DFT results

According to r2SCAN meta-GGA, hexagonal RhIrZn4Ge2 in P-6m2 has an Im ε_inter at ħω = 0.5 eV of 20, an Im ε_inter at ħω = 0.75 eV of 14, an Im ε_inter at ħω = 1 eV of 8.5, an Im ε_inter at ħω = 1.25 eV of 8.3, an Im ε_inter at ħω = 1.5 eV of 13 and an Im ε_inter at ħω = 2 eV of 13.
At the r2SCAN meta-GGA level, hexagonal Fr3Al2H9 in P6_3/mmc shows a mean Bader charge on francium atoms of 0.83 e, a mean Bader charge on aluminum atoms of 2.34 e and a mean Bader charge on hydrogen atoms of -0.80 e.
At the r2SCAN+U and HSE06 level, BaMn(SO4)2 in R-3 shows a low-frequency dielectric constant of 8.
At the DFT (PBEsol) level, hexagonal Ti3AsN in P6_3/mmc shows a lowest ω_opt(Γ) (< 0 if imaginary) of -122.9 1/cm.
According to HSE06 hybrid DFT, orthorhombic MgHf2N3 in Pnma has a calculated band gap of 0.0 eV.
At the r2SCAN meta-GGA level, Ni2Pt3Ag in P-3m1 shows a μ_0M_s of 0.36 T and a spin polarization at the Fermi level of -41 %.
According to HSE06 hybrid DFT, Dy on Ba's site in BaZrO3 in R-3c (remark: further charges may be stable; 4f levels left out) has a trap level Et − Ev (+/0) of 4.70 eV and a trap depth Ec − Et (+/0) of 0.00 eV.
According to r2SCAN meta-GGA, trigonal barium disilicide in P-3m1 (remark: metallic, and in good metals electrons carry most of the heat) has an electronic thermal conductivity from the Wiedemann–Franz law at room temperature of 23 W/mK, a bulk modulus divided by modulus of rigidity of 1.31, a longitudinal speed of sound of 5.14 km s⁻¹, a sound velocity vT (shear mode) of 3.16 km s⁻¹, a vm of 3.49 km s⁻¹, a Debye temperature TD of 353 K and a glass limit of κ_lat of 0.74 W/mK. As measured, BaSi2 (Pnma) has a longitudinal speed of sound of 4.1 km/s (measured sound velocity) and a Debye temperature of 260 K.
According to r2SCAN meta-GGA, tetragonal Ti3O4 in I4/mmm has a V/N of 10 Å^3/atom.
At the r2SCAN+rVV10 level, a-Hf0.68Zr0.17Al0.1Si0.05O0.78N0.78 (remark: a learned potential made the glass) shows a Cahill-Pohl minimum thermal conductivity at room temperature of 0.96 W/mK, a Cahill minimum lattice thermal conductivity κ_min at high temperature of 1.1 W/mK, a P-wave velocity VP of 5.16 km s⁻¹ and a transverse sound speed cT of 2.71 km s⁻¹.
At the r2SCAN shifted to the HSE06 gap level, monoclinic CaNbF6 in C2/m shows a 589 nm refractive index along an indicatrix axis inclined at 20° to a of 1.46, a refractive index nb at 589 nm of 1.48 and a 589 nm refractive index for polarization 52° off the c-axis of 1.48.
According to r2SCAN+rVV10, tetragonal Ba4As2P in I-42d has a mean Bader charge on barium atoms of 1.27 e, a mean Bader charge on arsenic atoms of -1.67 e and a mean Bader charge on phosphorus atoms of -1.74 e.